According to r2SCAN with HSE06 band edges, a Pr-for-Cd substitution (Pr(Cd)) in MgCdO2 (Cm) (Wyck. 2a, frac. coords. 0.51 0 0.51, most defect-favoring growth limit) (remark: further charges may be stable) has a defect formation energy ΔH_D,q (q = +1, E_F = E_V) of -1.75 eV. At the r2SCAN + SOC level, RbK3(SO4)2 (P-3m1) shows a magnitude of the valence-band spin splitting of 0.00 meV, a VB spin-splitting coefficient α of 0.00 eV Å, a conduction-band spin splitting Δ_c of 0.00 meV and a CB spin-splitting coefficient α of 0.00 eV Å. At the r2SCAN meta-GGA level, Ag2Cu2TeO6 (C2/m) shows an electron DOS effective mass of 6.8 m_0, an effective density of states for electrons at T = 300 K of 4.4e+20 cm^-3, a splitting between the lowest CB and the next like-spin CB of 0.10 eV, a hole effective mass m_h* of 2.0 m_0, a valence-band density-of-states effective mass of 2.3 m_0 and a valence band effective density of states N_v at 300 K of 8.8e+19 cm^-3. At the DFT (PBEsol) level, Ca2AuCu4As3 (P-4m2) (biaxially strained by +2.4% in the (001) plane, cell otherwise fixed) shows a mean density of states in a window of roughly ±0.2 eV centred on E_F of 0.340 states/eV per atom and a mean in-plane stress σ_∥ (positive = tensile) of 3.974 GPa. According to HSE06 hybrid DFT, a pair made of a C-for-S substitution and a S vacancy (C(S)–V(S)) in molybdenite (MoS2) (P63/mmc) has a magnetic moment (q = 0) of 0 Bohr magnetons, a magnetic moment (q = -1) of 1 Bohr magnetons and a magnetic moment (q = -2) of 2 Bohr magnetons. According to r2SCAN meta-GGA, SrCa2PdPt6B2 (R-3m) has a B_0 of 142 GPa. According to PET-MAD-S 1.6 (machine-learned potential), CaLaAlS4 (P21/m) has a lowest zone-centre optic mode frequency (negative when imaginary) of -69.51 1/cm. At the r2SCAN meta-GGA level, a pair made of a Mg-for-Zr substitution and an interstitial H atom (Mg(Zr)–H(i)) in baddeleyite (ZrO2) shows a (−/3−) CTL above the VBM of 3.79 eV. At the r2SCAN meta-GGA level, a pair made of a Ca-for-Al substitution and an interstitial H atom (Ca(Al)–H(i)) in wurtzite AlN shows a metastable acceptor ionization energy (0/−) of 4.76 eV and a metastable (−/2−) CTL above the VBM of 2.34 eV. According to HSE06 + SOC, holes in SbTeI (C2/m) has a Seebeck coefficient S at T = 600 K and doping concentration 1e+18 cm⁻³ of 634 μV/K, a Seebeck coefficient S at T = 600 K and doping concentration 1e+19 cm⁻³ of 437 μV/K, a Seebeck coefficient S at T = 600 K and doping concentration 1e+20 cm⁻³ of 247 μV/K and a Seebeck coefficient S at T = 600 K and doping concentration 1e+21 cm⁻³ of 103 μV/K. At the r2SCAN meta-GGA level, Ti6SeO5 (P-62m) (+1% biaxial strain in the (10-10) plane) shows a lattice parameter along the a axis of 5.070 Å, a cell length c of 5.895 Å, a ρ of 5.601 g cm⁻³, a mean nearest-neighbour (NN) spacing of 2.202 Å, a distance from oxygen to the closest atom in its first coordination shell of 2.161 Å and a distance from O to its farthest first-shell neighbor of 2.335 Å. At the r2SCAN+D3(BJ) level, Sr2GeSiN4 (I-4) (lattice fixed to that of Ca2GeSiN4) (remark: without LO-TO splitting) shows a highest Γ-point phonon frequency of 963 1/cm. At the r2SCAN meta-GGA level, TiTa (Imma) shows a mean density of states in a window of roughly ±0.2 eV centred on E_F of 1.753 states/eV per atom, an avg. Fermi velocity v_F of 2.968 10⁵ m/s, a ħω_p (directional average) of 5.553 eV and an orientation-averaged ρλ product of 6.033 10⁻¹⁶ Ω m². At the r2SCAN+rVV10 level, Ag3Bi3MnSe8 (R-3m) shows an atomic volume of 24.9 Å³/atom. According to r2SCAN meta-GGA, CaLa2RuC4 (C2/m) has a R at λ = 450 nm of 38 %, a R at λ = 550 nm of 42 %, a R at λ = 633 nm of 46 % and a R at λ = 650 nm of 47 %. At the HSE06 hybrid DFT level, MgAl2Te2Se2 (C2) shows a computed band gap of 2.79 eV. According to r2SCAN meta-GGA, Li4CuPu3S8 (R-3m) has a formation energy per atom of -1.57 eV/atom. At the r2SCAN meta-GGA level, K3Tm(PO4)2 (P21/m) (300 K) shows a κ_L ∥ a (within one 100 nm grain) of 0.86 W/mK, a lattice thermal conductivity along the b axis within a single 100 nm grain of 1.4 W/mK and a κ_L ∥ c (within one 100 nm grain) of 1.3 W/mK. According to HSE06 hybrid DFT, the (0001) surface of Rh3Al4 (R-3m) (6.7 Å film) has a computed band gap of 0.00 eV. At the HSE06 hybrid DFT level, Ac2NOBr (I-4m2) shows a computed band gap of 1.73 eV. At the DFT (PBEsol) level, VAu7 (I4/mmm) shows an atomic volume of 16.7 Å³/atom. At the r2SCAN meta-GGA level, La3Pt3Ge (C2/m) shows an average volume of lanthanum atoms by Bader partitioning of 22.0 Å³, an average volume of platinum atoms by Bader partitioning of 27.8 Å³ and an average volume of germanium atoms by Bader partitioning of 18.7 Å³. According to r2SCAN meta-GGA, MgIr4Ge6 (I-42m) has a bare plasma frequency ω_pl of 3.13 eV, a √⟨v_F²⟩ of 7.26 ×10⁵ m/s, a figure of merit ρ_0λ of 37.2 ×10⁻¹⁶ Ω m², a smallest principal plasma frequency of 1.62 eV, a maximum Drude plasma frequency of 3.66 eV and a ρλ along the most favorable axis of 27.1 ×10⁻¹⁶ Ω m². As measured, unstrained NiTiO3 (R-3) has a saturation moment per atom of 0.446 μB (in a saturating field, 1.5 K, pulsed-field magnetisation). According to r2SCAN+rVV10, ilmenite NiTiO3 (-0.5% [0001] uniaxial strain) (remark: not the ground state) has a net magnetic moment μ of 0.40 μB/atom.